Tm₂O₂S (0001)/CuGaS₂ (101) interface by r2SCAN+rVV10 -> separation work 0.505 J/m2, shortest film–substrate distance 1.98 Å, interface dipole potential -0.857 eV
corundum-type Mg4Ta2O9 (space group P-3c1) by DFT (r2SCAN) -> temperature coefficient of the conduction band edge at room temperature (fixed lattice) -0.29 meV/K, fixed-lattice zero-point renormalisation of the conduction band edge -305 meV, CBM renormalization at room temperature without thermal expansion -342 meV
La5GaSe8 (space group I-4), electrons by HSE06 with spin–orbit coupling -> Seebeck coefficient α for a doping density of 1e+18/cm³ at 600 K -538 μV K⁻¹, Seebeck coefficient α for a doping density of 1e+19/cm³ at 600 K -343 μV K⁻¹, Seebeck coefficient α for a doping density of 1e+20/cm³ at 600 K -174 μV K⁻¹, Seebeck coefficient α for a doping density of 1e+21/cm³ at 600 K -106 μV K⁻¹
FeV2O6 (space group C2/c) by r2SCAN+U (remark: without LO-TO splitting) -> highest-frequency Γ mode without LO–TO splitting 951 cm^-1
H₂Se (space group Pbcm) by hybrid DFT (HSE06) -> calculated smallest direct gap 4.71 eV, calculated Eg^SOC 4.64 eV
RuSn₂ (space group I4/mcm), Au substituting for Ru (AuRu), 1 in 8 by DFT (r2SCAN) -> a-axis lattice constant 6.447 Å, c lattice constant 5.751 Å, mean dopant–neighbour distance over the 10 closest atoms 2.896 Å, lattice volume change on a per-atom basis 1.740 %
LiSrCoF₆ (space group P2₁/c) by r2SCAN+U -> cell volume per atom 13.0 Å³/atom; vs experiment: volume 13.10 Å³/atom (diffraction)
AuCrTe₂ (space group R3̄m) by r2SCAN+rVV10 -> ratio of bulk modulus to shear modulus 3.54, longitudinal sound velocity vL 3.18 km s⁻¹, vt 1.44 km s⁻¹, Debye-averaged speed of sound 1.62 km s⁻¹, θ_Debye 160 K, minimum lattice thermal conductivity κ_min 0.37 W/(m K)
Nd2Te3 (space group Pnma) by vdW-DF2 (remark: 4f levels left out) -> calculated band gap 0.28 eV; vs experiment: Nd2Te3 (phase not stated): band gap 0.8 eV
Y₃Pd₂₀P₆ (space group Fm3̄m) by DFT (r2SCAN) -> ħω_p 2.9 eV, rms Fermi velocity √⟨v_F²⟩ 0.33 ×10⁶ m/s, spin-summed Fermi-level DOS 0.46 per eV per atom, electron–phonon coupling constant λ 0.52, λtr 0.53, phonon energy at which the cumulative transport electron-phonon coupling reaches half its total 11 meV
C₆H₈FeN₁₀O₂S₂ (space group C2/c) by r2SCAN+rVV10 -> electric field gradient (EFG) Vzz at sulfur nuclei 19.7 ×10²¹ V/m², EFG asymmetry parameter η at the S site 0.05, abs(CQ) for S 33.1 MHz, highest NQR transition frequency for S 16.6 MHz
AgNa2LaI6 (space group R3) by SevenNet-l3i5+D3(BJ) (machine-learned potential) -> lowest optical-branch frequency at the BZ center (negative for an imaginary mode) 27.16 cm^-1
Sr₂CaRuO₆ (space group I4/m) by hybrid DFT (HSE06) -> formation energy from the elements -2.16 eV per atom
C₁₄H₁₂MnNO₃ (space group P1̄) by r2SCAN+rVV10 -> calculated band gap 2.95 eV
Ag2CuSbS4 (space group I-42m), (110) surface, ending in half a plane of Ag2S2 over CuSbS2 by DFT (r2SCAN) -> surface energy 0.33 J/m2
Sr2ThLi2S5 (space group C2/m) by SG4 -> bulk modulus B0 51 GPa